triclinic NbNi5 in P-1, No. 2 by PBEsol+DMFT => Sommerfeld coefficient γ 13.464 mJ/(mol K²)
wurtzite AlN in P6_3mc, No. 186 by DFT (r2SCAN) => average linear thermal expansion coefficient at 300 K 2.860 10⁻⁶/K, thermodynamic Grüneisen parameter γth at 300 K 0.767, constant-pressure heat capacity at 300 K 29.74 J/(mol K), entropy at 298.15 K 19.668 J/(mol K); vs experiment: linear thermal expansion coefficient 4.4 10⁻⁶/K (ceramic, >99.8% purity), heat capacity 30.2 J/(mol K) (300 K, tabulated as constant-volume specific heat), standard entropy 20.2 J/(mol K) (single crystal, 298 K)
tetragonal SrPd8Cu4 in I4/mmm, No. 139 by DFT (r2SCAN) => energy above the convex hull 15 meV/atom, E_coh 4.09 eV/atom, D(EF) 0.57 per eV per atom, bare electronic specific heat coefficient γ 17.3 mJ/(mol K²), volumetric mass density 9.99 g cm⁻³
orthorhombic Sc3SnN in Cmmm, No. 65 by DFT (r2SCAN) => energy above the convex hull 35 meV/atom, E_coh 5.28 eV/atom, D(EF) 0.48 per eV per atom, bare electronic specific heat coefficient γ 5.70 mJ/(mol K²), volumetric mass density 4.94 g cm⁻³, spin-orbit-corrected formation energy per atom -1.259 eV/atom
tetragonal Sr5Bi2O2 in P4/mmm, No. 123 by r²SCAN+rVV10 => molar heat capacity at constant volume at 50 K 95.4 J/(mol K), molar heat capacity at constant volume at 100 K 158.4 J/(mol K), molar heat capacity at constant volume at 200 K 200.7 J/(mol K), molar heat capacity at constant volume at 298 K 212.4 J/(mol K), molar heat capacity at constant volume at 600 K 221.4 J/(mol K), molar heat capacity at constant volume at 1000 K 223.2 J/(mol K)
orthorhombic TaNbCo in Fmmm, No. 69 by DFT (r2SCAN) => energy above the convex hull 0.0 meV/atom, E_coh 6.51 eV/atom, D(EF) 0.79 per eV per atom, bare electronic specific heat coefficient γ 5.58 mJ/(mol K²), volumetric mass density 12 g cm⁻³, spin-orbit-corrected formation energy per atom -0.145 eV/atom
orthorhombic SrTiB4 in Cmmm, No. 65 by PBEsol+DMFT (remark: doubtful: the k-mesh, or the interpolation on it, may be too coarse) => Sommerfeld coefficient γ 5.556 mJ/(mol K²)
trigonal La2AgAuSn2 in P3m1, No. 156 by DFT (r2SCAN) => energy above the convex hull 1 meV/atom, E_coh 4.28 eV/atom, D(EF) 0.08 per eV per atom, bare electronic specific heat coefficient γ 1.14 mJ/(mol K²), volumetric mass density 8.55 g cm⁻³, spin-orbit-corrected formation energy per atom -0.846 eV/atom
MoP in P-6m2, +1% biaxial strain in the (0001) plane by PBEsol+DMFT => Sommerfeld coefficient γ 2.144 mJ/(mol K²); vs experiment: MoP (P-6m2): Sommerfeld coefficient 2.38 mJ/(mol K²) (from the heat capacity, on a single crystal)
tetragonal Ru2Co2CuAl5 in P4/mmm, No. 123 by PBEsol+DMFT => Sommerfeld coefficient γ 7.19 mJ/(mol K²)
rhombohedral KSr3PtO6 in R-3c, No. 167 by DFT (r2SCAN) => energy above the convex hull 7 meV/atom, E_coh 4.78 eV/atom, D(EF) 0.37 per eV per atom, bare electronic specific heat coefficient γ 9.7 mJ/(mol K²), volumetric mass density 6.03 g cm⁻³, spin-orbit-corrected formation energy per atom -2.165 eV/atom
rock-salt GaN by DFT (r2SCAN) => vibrational entropy at 50 K 1.2 J/(mol K), vibrational entropy at 100 K 7.8 J/(mol K), vibrational entropy at 200 K 24.4 J/(mol K), vibrational entropy at 298 K 38.8 J/(mol K), vibrational entropy at 600 K 69.4 J/(mol K), vibrational entropy at 1000 K 93.8 J/(mol K); vs experiment: GaN (P63mc): standard entropy 36.4 J/(mol K) (at 298 K, by low-temperature heat-capacity calorimetry)
amorphous Ta73Ti27 oxide by r²SCAN+rVV10 (remark: a learned potential made the glass) => phonon entropy Sph (T = 300 K) 2.37 k_B per atom, zero-point vibrational energy (ZPVE) 72.3 meV/atom
orthorhombic PdPt6Zn5 in Immm, No. 71 by DFT (r2SCAN) => energy above the convex hull 0.0 meV/atom, E_coh 4.34 eV/atom, D(EF) 0.33 per eV per atom, bare electronic specific heat coefficient γ 9.4 mJ/(mol K²), volumetric mass density 15.48 g cm⁻³, spin-orbit-corrected formation energy per atom -0.518 eV/atom
hexagonal Y3PtGa3Ge2 in P-62m, No. 189 by DFT (r2SCAN) => energy above the convex hull 12 meV/atom, E_coh 4.72 eV/atom, D(EF) 0.38 per eV per atom, bare electronic specific heat coefficient γ 8.01 mJ/(mol K²), volumetric mass density 7.59 g cm⁻³, spin-orbit-corrected formation energy per atom -0.904 eV/atom
Hf4RuN4 in I4/m by PBEsol+DMFT => Sommerfeld coefficient γ 20.115 mJ/(mol K²)
monoclinic SrRhP in P2_1/c, No. 14 by DFT (r2SCAN) => energy above the convex hull 40 meV/atom, E_coh 4.65 eV/atom, D(EF) 0.33 per eV per atom, bare electronic specific heat coefficient γ 2.31 mJ/(mol K²), volumetric mass density 5.68 g cm⁻³
Hf2NbIn in P4/mmm by DFT (r2SCAN) => energy above the convex hull 0.0 meV/atom, E_coh 5.57 eV/atom, D(EF) 0.83 per eV per atom, bare electronic specific heat coefficient γ 7.80 mJ/(mol K²), volumetric mass density 11.22 g cm⁻³, spin-orbit-corrected formation energy per atom -0.186 eV/atom
Y3Pt4In7 in C2/m by DFT (r2SCAN) => energy above the convex hull 57 meV/atom, E_coh 4.53 eV/atom, D(EF) 0.37 per eV per atom, bare electronic specific heat coefficient γ 12.0 mJ/(mol K²), volumetric mass density 10.06 g cm⁻³, spin-orbit-corrected formation energy per atom -0.810 eV/atom
orthorhombic V2MoSi6 in C222, No. 21 by DFT (r2SCAN) => energy above the convex hull 12 meV/atom, E_coh 5.23 eV/atom, D(EF) 0.39 per eV per atom, bare electronic specific heat coefficient γ 8.19 mJ/(mol K²), volumetric mass density 5.28 g cm⁻³
orthorhombic Ga2AlN3 in Cmc2_1, No. 36 by a learned potential, harmonic, at constant volume, on a structure that the potential relaxed and DFT didn't => lattice specific heat Cv at 298 K (harmonic phonons, ML potential) 98.4 J/(mol K)
ScRhIrSn in I-4m2 by DFT (r2SCAN) => energy above the convex hull 0.0 meV/atom, E_coh 5.82 eV/atom, D(EF) 0.23 per eV per atom, bare electronic specific heat coefficient γ 2.16 mJ/(mol K²), volumetric mass density 11.56 g cm⁻³, spin-orbit-corrected formation energy per atom -0.838 eV/atom
melt-quenched amorphous 83TiO2·11.7Al2O3·5.3Nb2O5 by r²SCAN+rVV10 (remark: a learned potential made the glass) => phonon entropy Sph (T = 300 K) 1.95 k_B per atom, zero-point vibrational energy (ZPVE) 77.6 meV/atom
triclinic BaCoNb2O8 in P-1, No. 2 by r²SCAN+U => molar heat capacity at constant volume at 50 K 46 J/(mol K), molar heat capacity at constant volume at 100 K 100 J/(mol K), molar heat capacity at constant volume at 200 K 179 J/(mol K), molar heat capacity at constant volume at 298 K 224 J/(mol K), molar heat capacity at constant volume at 600 K 275 J/(mol K), molar heat capacity at constant volume at 1000 K 289 J/(mol K)